Computed values

Q: What does HSE12s+SOC give for GeSi$_6$C [R3m] (at 10 GPa)?
A: The V/N is 17 Å³ per atom.

When ZrIr (Pm-3m) is measured, the volume is 18.26 Å³/atom (diffraction).
Q: What does DFT (r2SCAN) give for ZrIr [Pnma]?
A: The V/N is 18 Å³ per atom.

Q: What does DFT-PBEsol give for A15 Cr$_3$Ge?
A: The V/N is 12 Å³ per atom.

Task: estimate the r2SCAN+rVV10 result for CrFe$_3$As$_3$ [P2$_1$/m].
Answer: V/N 15 Å³ per atom

Q: What does rVV10 give for C$_2$H$_{12}$Ga$_2$N$_2$ [P2$_1$/c] (at 1 GPa)?
A: The V/N is 9 Å³ per atom.

Q: What does rev-vdW-DF2 give for NbSb7F40 [P-1]?
A: The V/N is 15 Å³ per atom.

Q: What does r2SCAN+rVV10 give for RbAgPu2S4 [Cmcm]?
A: The V/N is 25 Å³ per atom.

Q: What does PET-OMat-S+D3(BJ) (machine-learned potential) give for InSbS3 [Cmc21]?
A: The V/N is 23 Å³ per atom.

As measured, PbS (Fm-3m) has a volume of 26.15 Å³/atom (diffraction).
Q: What does r2SCAN+rVV10 give for PbS [Amm2]?
A: The V/N is 29 Å³ per atom.

Q: What does SevenNet-l3i5 (machine-learned potential) give for Mg$_4$ScAg$_3$ [Im$\bar{3}$m]?
A: The V/N is 19 Å³ per atom.

Experimentally, CsPuP2S7 (P21/c) has a volume of 26.00 Å³/atom (diffraction).
Task: estimate the r2SCAN+rVV10 result for CsPuP$_2$S$_7$ [P2$_1$/c].
Answer: V/N 26 Å³ per atom

Q: What does AM05 give for Hf$_2$ZrSnO$_8$ [P$\bar{4}$2m]?
A: The V/N is 11 Å³ per atom.

Q: What does DFT (r2SCAN) give for Ag$_2$HgCl$_2$F$_2$ [C2/m]?
A: The V/N is 20 Å³ per atom.

Task: estimate the DFT (r2SCAN) result for CaCd2NpO6 [R3].
Answer: V/N 14 Å³ per atom

Q: What does DFT-PBEsol give for TiV$_3$Rh$_4$ [I4/mmm]?
A: The V/N is 14 Å³ per atom.

Q: What does DFT (r2SCAN) give for Sc3Pd2Pt [P-3m1]?
A: The V/N is 18 Å³ per atom.